{"compound": "NaYOsH6", "space_group": "F-43m", "method": "r2SCAN+rVV10", "average volume per atom [A^3/atom]": 9.5}
{"compound": "KCuFeS2", "space_group": "Cm", "method": "r²SCAN", "average volume per atom [A^3/atom]": 19.4}
{"compound": "Li-Mg-In compound Li2MgIn", "space_group": "F-43m, no. 216", "method": "r²SCAN", "average volume per atom [A^3/atom]": 19.6}
{"compound": "RbSrLaTi3O9", "space_group": "Cm", "method": "r²SCAN", "average volume per atom [A^3/atom]": 12.2}
{"compound": "Lu-Zn-In compound LuZn2In", "space_group": "Fm-3m, no. 225", "method": "r²SCAN", "average volume per atom [A^3/atom]": 19.1}
{"compound": "SmOs3B2", "space_group": "P6/mmm", "method": "r²SCAN", "average volume per atom [A^3/atom]": 13.5}
{"compound": "GeSi3", "space_group": "P3m1, no. 156", "method": "PET-OMAD-S (machine-learned potential)", "average volume per atom [A^3/atom]": 20.6}
{"compound": "silver yttrium telluride AgYTe2", "space_group": "P3m1, no. 156", "method": "r²SCAN", "average volume per atom [A^3/atom]": 31.9}
{"compound": "Hg4TeS3", "space_group": "P-43m, no. 215", "method": "PET-OMAD-S (machine-learned potential)", "average volume per atom [A^3/atom]": 27.5}
{"compound": "Pt-Al-Sn compound Pt2AlSn2", "space_group": "P-4m2, no. 115", "method": "GGA-PBEsol", "average volume per atom [A^3/atom]": 22.8}
{"compound": "Ti3B4N", "space_group": "R-3m, no. 166", "method": "GGA-PBE", "average volume per atom [A^3/atom]": 8.8}
{"compound": "cobalt nickel silicide CoNi2Si6", "space_group": "P-3m1, no. 164", "method": "revPBE", "average volume per atom [A^3/atom]": 13.4}
{"compound": "nickeline (NiAs)", "method": "CHGNet 0.3.0 (machine-learned potential)", "average volume per atom [A^3/atom]": 14.4, "observed": "volume 14.07 Å³/atom (diffraction)"}
{"compound": "YLuP2O8", "space_group": "I-4m2, no. 119", "method": "GGA-PBE", "average volume per atom [A^3/atom]": 12.1}
{"compound": "(ClO2)SbF6", "space_group": "P2/c", "method": "r2SCAN+rVV10", "average volume per atom [A^3/atom]": 13.9, "observed": "volume 14.86 Å³/atom (100 K, diffraction)"}
{"compound": "calcium aluminum silicide Ca3Al2Si2", "space_group": "Immm, no. 71", "method": "r²SCAN", "average volume per atom [A^3/atom]": 24.5, "observed": "volume 23.85 Å³/atom (diffraction)"}
{"compound": "Mn-Ni-Bi compound Mn4NiBi4", "space_group": "P63/mmc, no. 194", "method": "r²SCAN", "average volume per atom [A^3/atom]": 22.0}
{"compound": "hexagonal-diamond Ge", "space_group": "P63/mmc", "method": "PET-OMAD-S (machine-learned potential)", "average volume per atom [A^3/atom]": 22.8, "observed": "Ge (Fd-3m): volume 22.64 Å³/atom (298 K, diffraction)"}
{"compound": "MoSeS", "space_group": "C2/m, no. 12", "method": "PET-OMAD-S+D3(BJ) (machine-learned potential)", "average volume per atom [A^3/atom]": 17.6}
{"compound": "Ba2SrI6", "space_group": "P-3", "method": "vdW-DF-cx", "average volume per atom [A^3/atom]": 40.3}
{"compound": "Ca2PtTe2Cl4", "space_group": "P-3m1, no. 164", "method": "vdW-DF3-opt2", "average volume per atom [A^3/atom]": 27.5}
{"compound": "vanadium molybdenum carbide VMo2C2", "space_group": "Cm, no. 8", "method": "r²SCAN", "average volume per atom [A^3/atom]": 11.2}
{"compound": "cesium mercury zinc fluoride Cs2HgZnF6", "space_group": "Fm-3m, no. 225", "method": "r2SCAN+rVV10", "average volume per atom [A^3/atom]": 16.6}
{"compound": "strontium nickel fluoride SrNiF4", "space_group": "Cmc21, no. 36", "method": "r2SCAN+U", "average volume per atom [A^3/atom]": 13.4}
{"compound": "tin silicide SnSi5", "space_group": "P3m1, no. 156", "system": "-1.2% biaxial strain in the (0001) plane", "method": "r²SCAN", "average volume per atom [A^3/atom]": 21.9}
{"compound": "rubidium gallium oxide RbGaO2", "space_group": "Pbca, no. 61", "method": "r²SCAN", "average volume per atom [A^3/atom]": 16.2}
{"compound": "beta-Sn", "space_group": "I41/amd, no. 141", "system": "at 2 GPa", "method": "LDA+SOC", "average volume per atom [A^3/atom]": 25.6, "observed": "Sn (I41/amd) at ambient pressure: volume 27.06 Å³/atom (298 K, diffraction)"}
{"compound": "niobium tungsten boride NbWB4", "space_group": "P6/mmm, no. 191", "method": "r²SCAN", "average volume per atom [A^3/atom]": 9.0}
{"compound": "B2AlNP2", "space_group": "Imm2, no. 44", "method": "GGA-PBEsol", "average volume per atom [A^3/atom]": 11.5}
{"compound": "TaNb4C5", "space_group": "C2/m", "method": "GGA-PBEsol", "average volume per atom [A^3/atom]": 11.0}
{"compound": "MnFeNiH3", "space_group": "Cmmm", "method": "r²SCAN", "average volume per atom [A^3/atom]": 7.0}
{"compound": "hafnium nickel germanide HfNiGe", "space_group": "F-43m, no. 216", "system": "-1.2% biaxial strain in the (001) plane", "method": "PET-OMat-S (machine-learned potential)", "average volume per atom [A^3/atom]": 16.4}